crystal; symmetry; case; experiment; method; remark; result
Lu1 Rb1 Se2; R-3m; absolute temperature 600 K; -; r2SCAN+rVV10; -; "lattice thermal conductivity within one 100 nm grain (a) 1.6 W/(m K); lattice thermal conductivity within one 100 nm grain (b) 1.6 W/(m K); lattice thermal conductivity within one 100 nm grain (c) 0.91 W/(m K)"
Mg7 Mn1 Mo16 O32; I-42m; -; -; r2SCAN+U; -; bulk modulus 157 GPa
tetragonal TlInSe2; I4/mcm; -; C33 83.54 GPa (single crystal, ultrasonic pulse-echo overlap), C44 11.88 GPa (single crystal, ultrasonic pulse-echo overlap), C66 11.24 GPa (single crystal, ultrasonic pulse-echo overlap); r2SCAN0; -; "elastic constant C33 85.8 GPa; elastic constant C44 11.9 GPa; elastic constant C66 11.5 GPa"
F1 K3 Te1; Pm-3m; -; -; r2SCAN+rVV10; -; calculated band gap 3.2 eV
O2 Se1 Tm2; P-3m1; -; -; DFT-HSE06; 4f levels left out; calculated band gap 3.1 eV
Bi1 Se3 Tl1; R3m; constrained to the BiInSe3 lattice; -; r2SCANh; -; calculated smallest direct gap 1.282 eV
γ-eucryptite (LiAlSiO4); -; -; -; DFT-r2SCAN; -; "mean Bader charge (Li) 0.91 e; mean Bader charge (Al) 2.58 e; mean Bader charge (Si) 3.33 e; mean Bader charge (O) -1.70 e"
As4 Ga2 Si1 Zn1; I-42m; absolute temperature 600 K; -; DFT-r2SCAN; -; "median free path (heat carriers) 120 nm; median speed (heat carriers) 2.7 km/s; median lifetime (heat carriers) 38 ps"
CsRbAgBi; Ama2; -; -; DFT-PBEsol; -; volume 40 Å³ per atom
Hf2 In1 Zn2; P4/mbm; -; -; DFT-r2SCAN; -; "interband ε2 (3 eV) 17; interband ε2 (5 eV) 9.0"
Bi3ScCr2O12; C2/c; -; -; DFT-r2SCAN; -; energy of formation -1.9 eV per atom
HfMo3Se2Te6; P3m1; Br substituting for Te (site 6 of 6), 1 in 24; -; optB88-vdW; doubtful: it includes the strain energy of another functional's geometry; substitution energy -1.5 eV